Simulation summary

FrKN4 (I41/amd, #141) by r2SCAN => cell volume per atom 23.4 Å3/atom
SrYBS4 (P21/m, #11) by r2SCAN => cell volume per atom 21.0 Å3/atom
RuGa2 (Fddd, #70) by HSE06 => cell volume per atom 14.0 Å3/atom
MoCu2Ag (P4/mmm, #123) by PBEsol => cell volume per atom 13.7 Å3/atom
CaAlSn (P63/mmc, #194) by r2SCAN => cell volume per atom 26.0 Å3/atom
Cs3Rb2CuSbAs (R3m, #160) by PBEsol => cell volume per atom 38.0 Å3/atom
Pd6Ge2Si (P-6) by MACE-MPA-0 (machine-learned potential) => cell volume per atom 15.2 Å3/atom
Fe3ScO6 (C2/c) by r2SCAN+U => cell volume per atom 11.3 Å3/atom
Mg3Nb2O8 (C2/m, #12) by SevenNet-l3i5 (machine-learned potential) => cell volume per atom 12.3 Å3/atom
Cd3Al2Si3P8 (Pc, #7) by r2SCAN+rVV10 => cell volume per atom 20.9 Å3/atom
La2IrGa3 (Fmmm) by r2SCAN => cell volume per atom 23.3 Å3/atom
LiTcO4 (P-1) by r2SCAN => cell volume per atom 14.2 Å3/atom
Cs2AgNbSe4 (Fddd, #70) by r2SCAN+rVV10 => cell volume per atom 34.5 Å3/atom; vs experimental value: volume = 34.89 Å³/atom (diffraction)
AuCu (R-3m, #166) by MACE-MPA-0 (machine-learned potential) => cell volume per atom 15.4 Å3/atom; vs experimental value: AuCu (P4/mmm): volume = 14.39 Å³/atom (diffraction)
AgSn4Se8 (R-3m, #166) by r2SCAN+rVV10 => cell volume per atom 25.9 Å3/atom
Zn2Pd3PtSi4 (C2, #5) by PET-OMat-S (machine-learned potential) => cell volume per atom 16.4 Å3/atom
In2SbAs (P-4m2) by r2SCAN+rVV10 => cell volume per atom 31.3 Å3/atom
La2Ni4PdGa3 (P-4m2, #115) by r2SCAN => cell volume per atom 17.3 Å3/atom
ordered Sn0.5Ge0.5S (P21/c, #14), (2,2) superlattice by rev-vdW-DF2 => cell volume per atom 22.8 Å3/atom
NbMoWReSe8 (Pmm2), +1.5% biaxial strain in the (010) plane by GFN1-xTB (tight binding) => cell volume per atom 18.9 Å3/atom
CsAgPuCl5 (C2/c, #15) by r2SCAN+rVV10 => cell volume per atom 32.4 Å3/atom
Ba2PdPt4In3 (P-4m2) by r2SCAN => cell volume per atom 23.6 Å3/atom
MgZr2 (I4/mmm, #139) by r2SCAN => cell volume per atom 23.2 Å3/atom
ZnNi3O4 (R-3m) by r2SCAN+U => cell volume per atom 9.3 Å3/atom
Sr2CoTaO6 (Fm-3m, #225) by LDA+U => cell volume per atom 11.3 Å3/atom
RbCs4AuP2 (R-3m, #166) by r2SCAN => cell volume per atom 37.5 Å3/atom
CaIrCoSi2 (I-4m2, #119) by vdW-DF2 => cell volume per atom 17.2 Å3/atom
ScNi4Ge2 (P42/mnm, #136) by r2SCAN => cell volume per atom 13.2 Å3/atom
Y6C4Te (Cmcm, #63) by r2SCAN => cell volume per atom 19.8 Å3/atom
δ-U2Ti by r2SCAN => cell volume per atom 18.1 Å3/atom
Lu2RuTiO7 (Fd-3m, #227), chemically disordered alloy by r2SCAN => cell volume per atom 11.5 Å3/atom
Na3Rh3PuS8 (R-3m) by r2SCAN => cell volume per atom 19.4 Å3/atom